α-WSi2: calculated and measured properties

Heat capacity at 300 K: calculated: DFT (r2SCAN) 64.5 J/(K mol WSi2); r2SCAN, quasi-harmonic to first order, at constant pressure, with the electrons' part, if any 64.5 J/(K mol WSi2) | lab: 15.35 cal/(mol K) (heat capacity, 293 K); 64.27 J/(mol K) (heat capacity, 298.15 K)
Resistivity at 300 K: calculated: the Boltzmann equation for a metal (on r2SCAN's electron-phonon coupling, with PBEsol's spin-orbit correction) 11.38 μΩ cm; DFT-PBEsol 10.69 μΩ cm; PBEsol+SOC 11 μΩ cm; DFT (r2SCAN) 10.34 μΩ cm | lab: 12.5 μΩ cm (bulk); 70 μΩ cm; 12 μΩ cm (MoSi2-type, C11b)
C12: calculated: DFT (LDA) 128 GPa; r2SCAN0 126 GPa; hybrid DFT (HSE06) 125 GPa; r2SCAN+D4 124 GPa; DFT-PBEsol 128 GPa; DFT-PBE 114.1 GPa; vdW-DF3-opt2 118 GPa; RPBE 112 GPa; DFT (r2SCAN) 120 GPa; revTPSS 135 GPa; revPBE+D3 135 GPa; BLYP 86.4 GPa; rev-vdW-DF2 117 GPa; SCAN 118 GPa | lab: 121.7 GPa